Simulation summary

According to r²SCAN, Zr2Mn3 (Fdd2) has a resistivity times mean free path along worst axis of 30.9 ×10⁻¹⁶ Ω m² and a spin polarisation of current of 30 %.

At the r2SCAN with HSE06's shift level, amorphous La0.45Hf0.27Si0.2Al0.08O1.735 (remark: a learned potential made the glass) shows a computed Tauc gap of 5.796 eV and a refractive index at 633 nm of 1.922.

At the r2SCAN+rVV10 level, W3MoTe2Se2S4 (P3m1) shows a field gradient Vzz (Mo) of -9.14 ×10²¹ V/m², a field gradient's asymmetry (Mo) of 0.00, a quadrupole coupling size (Mo) of 4.86 MHz and a highest NQR line (Mo) of 1.46 MHz.

At the r2SCAN+rVV10 level, rhombohedral K2HgGeBr6 (R3) shows an energy above hull of 48 meV/atom, a cohesive energy of 2.66 eV/atom, a density of 4.34 g/cm³ and a formation energy with spin-orbit coupling of -1.103 eV/atom.

According to r²SCAN, Sr4Al3Ge (Pmm2) has an elastic constant (C44) of 21.2 GPa, an elastic constant (C55) of 22.8 GPa and an elastic constant (C66) of 29.9 GPa.

According to r2SCAN+rVV10, tetragonal Ba2CaAg3Bi4 (P-4m2) has a states at Fermi level with spin-orbit coupling of 0.15 per eV per atom.

At the r²SCAN level, monoclinic Sr2InSnO6 (P21/c) shows a net magnetic moment of 0.1 μB per atom.

At the r2SCAN+rVV10 level, tetragonal Na2TlSbSe4 (I-4m2) shows a formation energy of -0.7 eV per atom.

As measured, Au (Fm-3m) has a volume of 16.96 Å³/atom (diffraction). According to EAM (force field), bcc Au has a volume of 17 Å³ per atom.

At the r2SCAN+rVV10 with HSE06 band edges level, the Va_Ga defect in orthorhombic Sr2GaAlSe5 (Cmc21) (remark: further charges may be stable) shows a transition level above valence band (+3/+1) of 0.47 eV, a transition level below conduction band (+3/+1) of 1.80 eV, a transition level above valence band (+1/-1) of 0.65 eV, a transition level below conduction band (+1/-1) of 1.62 eV, a transition level above valence band (-2/-3) of 1.60 eV and a transition level below conduction band (-2/-3) of 0.67 eV.

According to r2SCAN+U, tetragonal CuMnFeO4 (P4122) has an energy above hull of 43 meV/atom and a density of 5.41 g/cm³.

According to PBEsol, orthorhombic V3Mo (Immm) has a transverse speed of sound in a polycrystal of 2.372 km/s and an elastic Debye temperature of 335.9 K.